compound & symmetry & observed & functional & bulk modulus B$_{0}$ [GPa] \\
\hline
La2YSn & P4/mmm & - & r²SCAN & 47 \\
PtSnSe$_{4}$ & Imma & - & GGA-PBEsol & 36 \\
silver(I) selenate & Fddd & - & r²SCAN & 63 \\
Al$_{6}$Ti$_{3}$ZrHf$_{2}$ & C2/m & - & GGA-PBEsol & 117 \\
ordered Mg$_{0.75}$Cd$_{0.25}$Te & P$\bar{4}$3m & - & r2SCAN+rVV10 & 40 \\
yttrium dialuminide & Fd$\bar{3}$m & bulk modulus = 80 GPa & PET-MAD, Reuss's bound at 300 K, on a structure that the potential relaxed and DFT didn't & 69 \\
YPd2Au4 & I4/mmm & - & r²SCAN & 142 \\
TiZnBaSe$_{4}$ & P4/nbm & - & r2SCAN+rVV10 & 32 \\
Sn$_{2}$Ni$_{3}$Mn$_{3}$ & R3m & - & r²SCAN & 127 \\
Al$_{2}$Pt$_{8}$Ni & C2/m & - & r²SCAN & 230 \\
Y$_{5}$Ge$_{2}$O$_{12}$ & C2/m & - & MACE-MPA-0 (machine-learned potential) & 148 \\
antipolar orthorhombic hafnium(IV) oxide & - & bulk modulus = 220 GPa (at room temperature, by x-ray diffraction under pressure) & r²SCAN & 240 \\
Na$_{6}$Fe$_{2}$C$_{4}$O$_{16}$S & Fddd & - & r2SCAN+U & 62 \\
Ca$_{2}$SrBaSb$_{2}$O & Imm2 & - & HSE & 38 \\
Mg4GaBi2 & P1 & - & r²SCAN & 34 \\
RuBiYO$_{6}$ & P$\bar{3}$1c & - & r²SCAN & 106 \\